{"compound": "YAgInSn", "space_group": "Pmmm, #47", "method": "DFT (r2SCAN)", "theoretical band gap [eV]": 0.00}
{"compound": "Ti6C3N2", "space_group": "C2/m, #12", "method": "vdW-DF", "theoretical band gap [eV]": 0.00}
{"compound": "MnPd12Cu3", "space_group": "P4/mmm", "method": "DFT (r2SCAN)", "theoretical band gap [eV]": 0.00}
{"compound": "Co3NiSi8", "space_group": "Pm-3m, #221", "method": "hybrid DFT (HSE06)", "theoretical band gap [eV]": 0.00}
{"compound": "B20 RuGe", "space_group": "P213, #198", "measured": "band gap 0.15 eV (B20 cubic, ceramic, electrical resistivity)", "method": "r2SCANh", "theoretical band gap [eV]": 0.60}
{"compound": "Sn(NH3)ICl", "space_group": "P1, #1", "method": "hybrid DFT (HSE06)", "theoretical band gap [eV]": 3.46}
{"compound": "K2SnHfSe4", "space_group": "P2/m", "system": "+3.38% shear strain between [100] and [010]", "method": "DFT (PBEsol)", "theoretical band gap [eV]": 0.00}
{"compound": "PtCuAu", "space_group": "Cmcm, #63", "method": "hybrid DFT (HSE06)", "theoretical band gap [eV]": 0.00}
{"compound": "GeOsS", "space_group": "Pmn21, #31", "method": "DFT (r2SCAN)", "theoretical band gap [eV]": 0.97}
{"compound": "InGa2TeSe2", "space_group": "P3m1, #156", "system": "-2% equibiaxial strain in (0001)", "method": "HSE06+D3", "theoretical band gap [eV]": 1.40}
{"compound": "In3O3(PO4)", "space_group": "R3m", "method": "hybrid DFT (HSE06)", "theoretical band gap [eV]": 3.84}
{"compound": "La4SnSe3", "space_group": "I4/mmm, #139", "system": "uniaxial [100] strain of +0.8%", "method": "DFT (r2SCAN)", "theoretical band gap [eV]": 0.00}